1. GaAl$_{2}$As$_{3}$ (space group I$\bar{4}$m2), 1 GPa: vdW-DF2 V/N 24.7 Å³ per atom
2. C$_{12}$H$_{8}$Cl$_{4}$N$_{2}$ (space group C2/c): r2SCAN+rVV10 V/N 11.4 Å³ per atom
3. ordered K$_{0.5}$Na$_{0.5}$SrCl$_{3}$ (space group R3), (10$\bar{1}$0) in-plane biaxial strain of -1.6%: DFT-HSE06 V/N 31.2 Å³ per atom
4. Ta2PtCu3 (space group R-3m): DFT-PBEsol V/N 13.9 Å³ per atom
5. SrAg2RuF8 (space group P2/m): DFT-r2SCAN V/N 14.8 Å³ per atom
6. Gd2MnN3 (space group Immm): DFT-r2SCAN V/N 13.3 Å³ per atom
7. Ag$_{7}$Cu (space group Cmmm): PET-MAD-S 1.6 (machine-learned potential) V/N 16.7 Å³ per atom
8. Ga$_{4}$NPAs$_{2}$ (space group P$\bar{4}$m2): GFN1-xTB (tight binding) V/N 20.4 Å³ per atom
9. Ru3As2P10 (space group P1): DFT-r2SCAN V/N 16.2 Å³ per atom
10. MnCu$_{4}$C$_{2}$S$_{2}$ (space group P1): r2SCAN+rVV10 V/N 14.3 Å³ per atom
11. Ba3Pt2Au4 (space group C2/m): DFT-r2SCAN V/N 27.5 Å³ per atom
12. In$_{4}$Cd$_{3}$ (space group R$\bar{3}$m), 3 GPa: DFT (LDA) V/N 22.0 Å³ per atom
13. GaTi$_{2}$SiN$_{5}$ (space group I4$_{1}$/amd): DFT-r2SCAN V/N 10.3 Å³ per atom
14. rock-salt vanadium carbide (space group Fm$\bar{3}$m): DFT-r2SCAN V/N 8.9 Å³ per atom; vs experimental value: volume 9.14 Å³/atom (diffraction)
15. Pd$_{5}$Ag$_{2}$Te (space group I4mm), -2.4% strain applied along the [001] axis: SevenNet-0 (machine-learned potential) V/N 17.0 Å³ per atom
16. BaYAgTe$_{2}$Se (space group C2/m): r2SCAN+rVV10 V/N 30.5 Å³ per atom